Compound  Symmetry  System  Functional  Remark  Result  experiment
Na$_{2}$Zn$_{2}$TeO$_{6}$  #12  -  r2SCAN meta-GGA  -  volume 12.0 Å³ per atom  -
BiHgTeI  P3m1  -  r²SCAN with spin–orbit coupling  -  valence spin splitting 110 meV; valence spin splitting coefficient α 1.3 eV Å; conduction spin splitting 140 meV; conduction spin splitting coefficient α 2.2 eV Å  -
WPt2Cu  P4/mmm  -  r2SCAN meta-GGA  -  reflectance (450 nm) 61 %; reflectance (550 nm) 56 %; reflectance (633 nm) 60 %; reflectance (650 nm) 61 %  -
NaO (0001)/MgCl$_{2}$ (0001) interface  -  -  r²SCAN+rVV10  -  work of separation 0.0775 J/m²; shortest distance across 2.94 Å; interface dipole 0.854 eV  -
keatite (SiO$_{2}$)  -  -  r2SCAN meta-GGA  -  calculated band gap 6.36 eV  SiO2 (amorphous): band gap = 8.9 eV (approximate)
Bi$_{2}$Cu$_{2}$O$_{2}$TeSe  #99  (102)-oriented surface, terminated by a half layer of Cu, with O beneath and, on the other side, terminated by a half layer of Cu, with O and Se beneath  r2SCAN meta-GGA  -  mean surface energy 0.46 J/m²; mean tensile surface stress averaged over directions 0.0 N/m  -
BaCa(CO$_{3}$)$_{2}$  #15  -  r2SCAN meta-GGA  -  electron mass (at 17° from the normal to the ab plane) 1.7 m_e; electron mass (at 17° from a) 2.5 m_e; electron mass (along b) 4.7 m_e  -
amorphous hafnium aluminum lanthanum oxynitride (Al/(Hf+Al+La) = 0.05, La/(Hf+Al+La) = 0.05, N/(N+O) = 0.5)  -  -  r²SCAN+rVV10  a learned potential made the glass  Cahill-Pohl minimum thermal conductivity at 300 K 0.92 W/(m K); Cahill-Pohl minimum thermal conductivity at high temperature 1.0 W/(m K); longitudinal speed of sound 4.97 km/s; transverse speed of sound 2.58 km/s  -
cubic KTaO$_{3}$  -  Pm-3m starting model  RPA@r²SCAN  doubtful: it includes the strain energy of another functional's geometry  energy of formation -2.88 eV per atom  formation enthalpy = -1408 kJ/mol (perovskite, powder, calorimetry)
Na2RaCoV2O8  P-3  -  r²SCAN+U  -  magnetisation 0.18 T  -
RbNbS2  P63/mmc  (0001) surface  r2SCAN meta-GGA  -  surface ionization energy 2.12 eV  -
C$_{4}$H$_{16}$Cl$_{4}$CuN$_{6}$  #15  -  r²SCAN+rVV10  -  volume 10.4 Å³ per atom  volume = 11.14 Å³/atom (293 K, diffraction)